| formula | space group | system | theory | remark | result | observed |
|---|---|---|---|---|---|---|
| AlGaZr4C2 | P-6m2, #187 | - | r2SCAN | - | unscreened plasma energy of free electrons 3.88 eV; least unscreened plasma energy over polarisations 1.82 eV; lowest plasmon 16.52 eV; sunlight absorbed by an opaque piece 49 %; daylight through a 10 nm film 31 %; width of hyperbolic range 0.00 eV | - |
| CdSnAsP | Cc | holes | HSE06 + spin-orbit coupling | - | Seebeck coefficient at 900 K (doping 1e+18 per cm³) 547 μV/K; Seebeck coefficient at 900 K (doping 1e+19 per cm³) 439 μV/K; Seebeck coefficient at 900 K (doping 1e+20 per cm³) 256 μV/K; Seebeck coefficient at 900 K (doping 1e+21 per cm³) 111 μV/K | - |
| RbKUF6 | P-31c | - | r2SCAN+U | - | distance to the next valence band of its spin 0.00 eV | - |
| ordered Mg0.25Zn0.75O | Pmn21, #31 | - | HSE06 | - | calculated least direct gap 3.21 eV; calculated band gap with spin-orbit coupling 3.20 eV | Mg0.25Zn0.75O (alloy, wurtzite, P63mc): band gap 3.8 eV (film, 300 K, optical absorption); Mg0.25Zn0.75O (alloy, P63mc): band gap 3.83 eV (film, optical absorption) |
| CuAg3Li3F8 | C2/m, #12 | - | r2SCAN shifted to the HSE06 gap | - | onset of direct absorption at 1 per μm 3.60 eV; calculated onset above band gap 0.01 eV; onset of direct absorption at 10 per μm 6.56 eV; direct absorption at 589 nm 0.00 per μm; efficiency of an ideal solar cell 0.5 μm thick by direct absorption 0.3 % | - |
| Mn4TiSc | F-43m, #216 | -3% biaxial strain in the (111) plane | PBEsol+DMFT | - | largest lasting moment of a d shell in the paramagnet 0.739 μB; largest instantaneous moment of a d shell 2.130 μB; mass enhancement of the quasiparticles 1.567 | - |
| TiMnH | P4/mmm | no spin | r2SCAN | - | volume 9.6 Å³ per atom | - |
| VPb3Cl8 | C222, #21 | - | r2SCAN+U+rVV10 | - | magnetisation 0.093 T | - |
| Bi3Ba7O2 | I4/mmm, #139 | (103) slab, top layer a half layer of Bi, then Ba | r2SCAN+rVV10 | - | tensile surface stress averaged over directions 0.4 N/m | - |
| C24H32FeN8O4 | P-1, #2 | - | r2SCAN+rVV10 | - | shear modulus 6.9 GPa; Young's modulus 18.6 GPa; Poisson ratio 0.35; density 1.40 g/cm³; hydrostatic bulk modulus 15.6 GPa; universal anisotropy index 5.1 | - |
| NaV2O6H | C2/c | - | r2SCAN | - | calculated band gap 3.41 eV | - |
| HgxMg1−xS (x = 0.636) | F-43m, #216 | chemically disordered alloy | HSE06 | - | calculated band gap with spin-orbit coupling 1.49 eV; calculated gap bowing 1.54 eV | - |
| ordered Hf0.5Ti2.5In2 | P4/mmm, #123 | - | r2SCAN | - | log moment slope with log volume 2.27; hydrostatic bulk modulus 101 GPa | - |
| RuAgSbO6 | C2/c, #15 | recoil-free γ-ray resonance absorption by antimony-121 | r2SCAN | - | isomer shift against InSb (Sb) 6.96 mm/s; quadrupole coupling (Sb) -2.37 mm/s; field gradient Vzz (Sb) 5.40 ×10²¹ V/m²; field gradient's asymmetry (Sb) 0.31 | - |
| LaAgPt2Al2 | Cccm | - | HSE06 | - | highest zone-centre vibration of the computed cell 372.8 cm⁻¹ | - |
| Ca2Ni6GeC | R-3m | - | r2SCAN | - | field gradient Vzz (Ca) 0.32 ×10²¹ V/m²; field gradient's asymmetry (Ca) 0.00; quadrupole coupling size (Ca) 0.311 MHz; highest NQR line (Ca) 0.067 MHz; field gradient Vzz (Ni) -0.53 ×10²¹ V/m²; field gradient's asymmetry (Ni) 0.92 | - |
| CrPO4F | C2/c, #15 | - | r2SCAN+U | - | bulk over shear modulus 2.17; longitudinal sound speed 6.31 km/s; transverse sound speed 3.37 km/s; mean sound speed 3.77 km/s; Debye temperature 494 K; minimum lattice thermal conductivity 1.4 W/(m K) | - |
| IrBiCa2O8 | Cmmm, #65 | - | r2SCAN + spin-orbit coupling | The undoped crystal's own electrons and holes change the coefficient by 10 μV/K or more up to 10¹⁹ per cm³ at 600 K and up to 10²⁰ at 900 K, and the second set's often at heavier doping and lower temperature too. Those values hang on the gap, and on giving electrons and holes the same relaxation time. r2SCAN usually makes a gap too narrow. HSE06 gives these bands a gap of 1.25 eV | undoped Seebeck coefficient (300 K) 283 μV/K; undoped Seebeck coefficient (600 K) 249 μV/K; undoped Seebeck coefficient (900 K) 205 μV/K | - |
| CaSiB2O6 | R-3, #148 | interstitial H, in the growth that favours it most | r2SCAN with HSE06 band edges | - | formation energy with Fermi level in mid gap 2.06 eV | - |
| RbSiHSe3 | C2/m | - | r2SCAN | - | r2SCAN gap without the coupling 2.22 eV | - |
| SnScH5 | Immm, #71 | - | PET-MAD-S 1.6 (machine-learned potential) | - | lowest optical phonon at the zone centre (negative if imaginary) -429.9 cm⁻¹ | - |
| C4H12FeN10S4 | P-1, #2 | - | HSE06 | - | calculated band gap 3.90 eV | - |
| MoFeO4F | C2/c, #15 | - | r2SCAN+U | - | largest spin moment within a sphere 4.03 μB; best other order less best altermagnet -1.1 meV per magnetic atom | - |
| Ga2Co2Ba | Fddd, #70 | - | r2SCAN + spin-orbit coupling | - | orbital moments (spins along c, Co) 0.079 μB; orbital moments (spins along a, Co) 0.066 μB | - |
| Cu4PtAg | F-43m, #216 | - | HSE06 | doubtful: it includes the strain energy of another functional's geometry | energy of formation -0.01 eV per atom | - |
| MnRb2SbF6 | I4/mmm, #139 | - | r2SCAN+U | - | quadrupole coupling size (Mn) 43.0 MHz; highest NQR line (Mn) 12.9 MHz; field gradient Vzz (Sb) -75.8 ×10²¹ V/m²; field gradient's asymmetry (Sb) 0.00; quadrupole coupling size (Sb) 995 MHz; highest NQR line (Sb) 299 MHz | - |
| NbP2S8 | P-4n2, #118 | (101) slab, top layer a half layer of S, then P, from the bulk band edges | HSE06 | - | surface ionization energy 6.19 eV | - |
| ZnAgAu2 | P4/mmm, #123 | at 16 GPa | HSE06 | - | lowest optical phonon at the zone centre (negative if imaginary) 81.89 cm⁻¹ | - |
| ZnAg5Ba6 | Cmmm, #65 | - | r2SCAN | - | nearest neighbours (Ba–Ag) 3.49 Å; nearest neighbours (Ba–Zn) 3.51 Å | - |
| Y2LaSi6N11 | P4bm, #100 | - | DD-r2SCANH with spin-orbit coupling | - | calculated band gap 5.05 eV | - |
| Bi3LaTe6 | P21/m, #11 | - | r2SCAN+rVV10 | - | energy of formation -0.65 eV per atom | - |
| C8H12O3 | P-1, #2 | - | r2SCAN+rVV10 shifted to the HSE06 gap | - | refractive index at long wavelengths 1.59; electronic permittivity 2.51; refractive index at 589 nm 1.60; birefringence at long wavelengths 0.094; birefringence at 589 nm 0.099; Abbe number 66 | - |